Compound; Symmetry; Case; measured; Method; Remark; Result
BaY₂ZnO₅; No. 62; -; a = 12.337, b = 5.709, c = 7.07 Å (powder X-ray Rietveld refinement, on the paper's own axes); r2SCAN+D4; -; "lattice constant a 12.299 Å; lattice constant b 5.697 Å; lattice constant c 7.053 Å"
MgMn₂Se₃; No. 71; -; -; DFT (r2SCAN); -; "quadrupole coupling size (Mn) 0.192 MHz; highest NQR line (Mn) 0.058 MHz"
HfFe₆Zn₆; No. 71; -; -; DFT (r2SCAN); -; net moment 1.01 μB/atom
Ba2Sc2(B2O5)(BO3)2; C2/c; -; -; DFT (r2SCAN); -; "shear modulus 38.4 GPa; Young's modulus 102 GPa; Poisson ratio 0.33; density 4.14 g/cm³; hydrostatic bulk modulus 96.9 GPa; universal anisotropy index 2.5"
InAsSe3; Cmc21; -; -; r2SCAN and r2SCAN+rVV10; -; "refractive indices for light polarised (along a) 3.878; refractive indices for light polarised (along b) 2.993; refractive indices for light polarised (along c) 3.450"
LiYGe; No. 189; -; -; DFT (r2SCAN); -; "density 4.56 g/cm³; energy above competing phases -88 meV/atom; cohesive energy 4.01 eV/atom; states at Fermi level 0.04 per eV per atom"
WNi2; Immm; (110) surface, 8.5 Å film; -; hybrid DFT (HSE06); -; density of states within about 0.2 eV of the Fermi level 0.413 states/eV per atom
La₂CoCu; No. 123; -; -; r2SCAN + SOC; -; "orbital moments (spins along c, La) -0.007 μB; orbital moments (spins along c, Co) 0.061 μB; orbital moments (spins along a, Co) 0.061 μB"
TaIrZn; No. 63; -; -; DFT (r2SCAN); -; bulk modulus 226 GPa
cobalt(II) niobate; No. 136; -; -; hybrid DFT (HSE06); -; calculated least direct gap 3.10 eV
GaAl3N4; Cm; -; -; DFT (r2SCAN); -; "electron density of states mass 0.29 m_e; effective density of conduction states at 300 K 3.8e+18 per cm³; distance to the next conduction band 1.32 eV; hole mass 1.3 m_e; hole density of states mass 2.0 m_e; effective density of valence states at 300 K 6.8e+19 per cm³"
film of orthorhombic Pd₃S(001) on tetragonal Ba₂OTe(001); -; -; -; r2SCAN+rVV10; this method failed a lab check: work of separation; work of separation 1.07 J/m²
SrAl2O4; P63; interstitial H; -; hybrid DFT (HSE06); -; "transition level above valence band (+1/-1) 4.02 eV; transition level below conduction band (+1/-1) 1.81 eV"
Y₂MgZn₁₆; No. 160; -; -; DFT (r2SCAN); -; "colour CIELAB (L*) 83; colour CIELAB (a*) -1; colour CIELAB (b*) -4; colour CIELAB (C*) 4"
Ba8InGa2; Imm2; -; -; DFT (r2SCAN); -; volume 44.4 Å³/atom
TlScSe₂; No. 166; -; -; HSE06 + SOC; -; "undoped Seebeck coefficient (600 K) 388 μV/K; undoped Seebeck coefficient (900 K) 250 μV/K"